Simulation summary

r2SCAN predicts that La2O2(O2) [C2/m] (temperature: 300, grain: 20) has a lattice thermal conductivity along c at 300 K by the Boltzmann equation in r2SCAN of 6.68 W/(m K).
r2SCAN gives amorphous La57Hf43 oxide (remark: a learned potential made the glass) a static dielectric constant of 23.611.
SevenNet-l3i5 (machine-learned potential) predicts that Fe2PtAu [P4/mmm] has a shear modulus (Hill average) of 71.41 GPa, a Young's modulus (Hill average) of 196.3 GPa, an elastic constant C11 of 384.4 GPa, an elastic constant C12 of 166.0 GPa, an elastic constant C13 of 221.4 GPa and an elastic constant C33 of 366.7 GPa.
r2SCAN predicts that Mo5Ge3C [P63/mcm] has a highest mode slope of 3.5 cm-1/GPa, a highest mode Gruneisen parameter of 1.16, a least Gruneisen parameter of modes from 50 cm-1 of 1.07 and a bulk modulus of 225 GPa.
vdW-DF-C09 gives the (100) Mg3ZnO4 surface [Imm2] (d_slab = 3.5 Å) a surface ionization energy of 5.16 eV.
HSE06 gives boron trihydroxide [P32] a computed least direct gap of 8.18 eV and a computed band gap with spin-orbit coupling of 8.18 eV.
r2SCAN predicts that SrMgPdZn2 [Imm2] has a nearest neighbours (Pd–Zn) of 2.57 Å, a nearest neighbours (Mg–Pd) of 2.64 Å and a nearest neighbours (Sr–Pd) of 3.27 Å.
r2SCAN gives Sr2NiPt4Ga3 [P-4m2] a mean Bader charge (Sr) of 1.42 e, a mean Bader charge (Ni) of 0.10 e, a mean Bader charge (Pt) of -1.10 e and a mean Bader charge (Ga) of 0.49 e.
r²SCAN+rVV10 and r²SCAN predicts that Ba4Bi2O [I4mm] has a largest longitudinal e of 0.73 C/m², a largest longitudinal d of 17.3 pC/N, a largest shear d of 15.4 pC/N, a size of hydrostatic d of 9.0 pC/N, a largest longitudinal g of 97.8 mV m/N and a largest thickness coupling k2 of 5.9 %.
rev-vdW-DF2 gives Ge2HfCl7F [Cm] a volume of 25.6 Å³ per atom.
r2SCAN predicts that Ni diffusing interstitially in polar orthorhombic hafnium(IV) oxide (net charge 0) has a migration barrier (along [0 0 1]) of 0.94 eV, a upper bound on the migration barrier (within the (0 1 0) plane) of 1.34 eV and a upper bound on the migration barrier (in all three dimensions) of 2.32 eV.
r2SCAN gives amorphous aluminum tantalum silicon oxide (Ta/(Al+Ta+Si) = 0.32, Si/(Al+Ta+Si) = 0.31) (remark: a learned potential made the glass) a formation energy of -2.980 eV/atom.
r²SCAN+rVV10 gives Ag2CdSnSeS3 [Cm] a mean Bader charge (Ag) of 0.40 e, a mean Bader charge (Cd) of 0.91 e, a mean Bader charge (Sn) of 1.51 e, a mean Bader charge (Se) of -0.70 e and a mean Bader charge (S) of -0.84 e.
HSE06+D3 gives scheelite-type strontium molybdate(VI) [I41/a] (remark: without LO-TO splitting) a top optical phonon of 942 cm⁻¹. In experiments on SrMoO4 (I41/a), the highest zone-centre phonon is 886 cm⁻¹ (powder, FT-Raman).
r²SCAN+rVV10 predicts that scandium oxide bromide [Pmmn] (calculated at 300 K) has a lattice thermal conductivity (a) of 8.8 W/(m K), a lattice thermal conductivity (b) of 8.8 W/(m K) and a lattice thermal conductivity (c) of 0.62 W/(m K).
r2SCAN gives the (331) surface of NbN [Fm-3m] (ending in half a plane of Nb over N) a work function of 3.77 eV. As measured, NbN (Fm-3m) has a work function of 4.72 eV (MOCVD film, few at.% C and O).
r²SCAN+rVV10 gives amorphous silicon sodium oxide (Si0.76Na0.24O1.64) (remark: a learned potential made the glass; the cells have voids) a harmonic heat capacity (100 K) of 0.313 J/(g K), a harmonic heat capacity (150 K) of 0.468 J/(g K), a harmonic heat capacity (200 K) of 0.593 J/(g K), a harmonic heat capacity (250 K) of 0.695 J/(g K), a harmonic heat capacity (300 K) of 0.779 J/(g K) and a harmonic heat capacity (400 K) of 0.908 J/(g K).
r²SCAN+rVV10 predicts that amorphous Ge5Se95 (remark: a learned potential made the glass) has a density of 4.189 g/cm³, a Young's modulus of 11.648 GPa, a mean coordination of 2.100, a mean bond length of 2.362 Å and a formation energy of 0.050 eV/atom.
r²SCAN+rVV10 with HSE06 band edges gives N on Te's site in Cu2InGaTe2Se2 [C2] (in the growth that favours it most) a formation energy with Fermi level in mid gap of 2.11 eV.
r2SCAN gives Ba2Mg16In [R3m] a net moment of 0.00 μB per atom.
r2SCAN gives the H_{i} defect in Ni8GaAl [R-3m] a binding energy of one added H atom of 0.18 eV, a volume that one added H atom takes up of 2.2 Å³, a change of the cell's net moment with one H atom added of -0.94 μB and a net moment lost on adding one H atom of 0.94 μB.
r²SCAN+U+rVV10 predicts that iron(III) oxychloride [Pmmn] has a mean on site force constant (Fe) of 220 N/m, a mean on site force constant (O) of 201 N/m and a mean on site force constant (Cl) of 90 N/m.
r²SCAN+rVV10 gives BaBiS2F [P4/nmm] an electron density of states mass of 1.3 m_e, an effective density of conduction states at 300 K of 3.8e+19 per cm³, a distance to the next conduction band of 0.00 eV, a hole mass of 0.50 m_e, a hole density of states mass of 2.1 m_e and an effective density of valence states at 300 K of 7.5e+19 per cm³.
PBEsol with its own U and V gives Rb3Nb2AsSe11 [Cc] (geometry optimized at the r²SCAN+rVV10 level) a computed band gap of 1.27 eV.